At the r2SCAN level, tetragonal YPt3B (space group No. 107) shows an atomic volume of 15.8 Å^3/atom.
At the r²SCAN+U level, Cr3VO6 (space group P-1) shows a calculated electronic band gap of 1.13 eV.
According to PBEsol, cubic GeIn (space group No. 221) (on the lattice of PdIn) has an average DOS within approximately ±0.2 eV of the Fermi level of 0.447 states/eV per atom, an average v_F of 13.87 10⁵ m/s, a direction-averaged ω_p of 12.85 eV and a (ρλ)_avg over directions of 4.794 10⁻¹⁶ Ω m².
At the PBE level, monoclinic Ca2NbN3 (space group No. 12) shows a net spin moment of 0.00 μB per atom.
At the r²SCAN+rVV10 level, orthorhombic BC2N (space group No. 38) shows an atomic volume of 8.8 Å^3/atom.
According to r2SCAN, tetragonal KIn2Bi3 (space group No. 113) has a ρ of 7.29 g/cm³, a cohesion energy of 2.30 eV atom⁻¹ and a N(E_F) of 0.07 per eV per atom.
When Li3Ga2 (R-3m) is measured, the volume is 15.30 Å³/atom (diffraction). At the r2SCAN level, rhombohedral Li3Ga2 (space group No. 166) shows an atomic volume of 14.9 Å^3/atom.
According to r2SCAN, monoclinic ZrO2 (space group No. 11) has a net spin moment of 0.00 μB per atom.